Computed values

intermetallic Sn2HgBi2 (#139) was studied in PBEsol, where its calculated band gap E_g equals 0.0 eV.
Within r2SCAN, intermetallic CaAu6Zn6 (#71) is found to have a real dielectric function ε_1(633 nm) of -18 and an imaginary part of the dielectric function at 633 nm of 16.
Bi2O2Se (#15) was studied in r2SCAN, where its m_e* equals 0.32 mₑ. Experimentally, Bi2O2Se (body-centred tetragonal, I4/mmm) has an electron mass of 0.14 m_e (single crystal, in the basal plane, 10 K, ARPES).
BaV2SbO8 (#147) was studied in r2SCAN+U, where its EFG tensor eigenvalue V_zz for Ba equals -7.28 ×10²¹ V/m², its asymmetry parameter of the electric field gradient at Ba equals 0.00, its Ba quadrupolar coupling magnitude equals 41.6 MHz, its position of the highest-frequency peak in the barium NQR spectrum equals 20.8 MHz, its EFG tensor eigenvalue V_zz for V equals 1.29 ×10²¹ V/m² and its asymmetry parameter of the electric field gradient at V equals 0.00.
Holes in the valence band of calcium indium niobium oxide (CaInNbO5) (#15) was studied in HSE06 + spin-orbit coupling, where its thermopower S with 1e+18 carriers/cm³ at 300 K equals 734 μV K⁻¹, its thermopower S with 1e+19 carriers/cm³ at 300 K equals 535 μV K⁻¹, its thermopower S with 1e+20 carriers/cm³ at 300 K equals 337 μV K⁻¹ and its thermopower S with 1e+21 carriers/cm³ at 300 K equals 140 μV K⁻¹.
Within HSE06, P_i diffusion in ordered zincblende Si0.5Ge0.5 (+1 charge state) is found to have a migration barrier for 3D diffusion of 0.47 eV.
Within anisotropic Eliashberg theory in r2SCAN, LaNiSi2 (Cmcm) is found to have a T_c (anisotropic Eliashberg, r2SCAN, any SOC correction included) of 0.5 K.
Within r2SCAN, LaMgPd2Zn2 (P-3m1) is found to have a partial DOS of La 5d states at E_F per eV and La atom of 0.79, a partial DOS of La 4f states at E_F per eV and La atom of 0.10, a partial DOS of Pd 4d states at E_F per eV and Pd atom of 0.14 and a partial DOS of Zn 3d states at E_F per eV and Zn atom of 0.006.